Compound	Space group	Case	Functional	V/N [A^3/atom]	experiment
KNp2I6	P-31m	-	r2SCAN+rVV10	45.7	-
Ti4ZnRh	P4/nmm	m/n superlattice, m = 2, n = 2	PBEsol	15.3	-
θ-alumina	-	+1% biaxial strain parallel to (001)	PET-MAD-S 1.6 (machine-learned potential)	9.5	unstrained Al2O3 (C2/m): volume 9.37 Å³/atom (diffraction)
K2Co2PdO6	C2/m	-	r2SCAN+U	12.3	-
NiAuSn2Bi4	C2/m	-	r2SCAN+rVV10	27.4	-
TaWN2	Pmn2_1	-	rMS-RPBEl	12.4	-
YSeS	Pmmm	m/n superlattice, m = 1, n = 1	PBEsol	23.1	-
NiIn2	Fm-3m	-	WC	19.3	-
Ta2RuCo5	Cmmm	-	HSE06	12.1	-
KLiPdCl6	P312	-2.4% biaxial strain parallel to (11-20)	r2SCAN	26.1	-
Pd3P2S8 (palladium thiophosphate)	P-3m1	-	r2SCAN+rVV10	22.9	volume 22.54 Å³/atom (diffraction)
SrBaTi2N4	P4mm	-	r2SCAN	15.3	-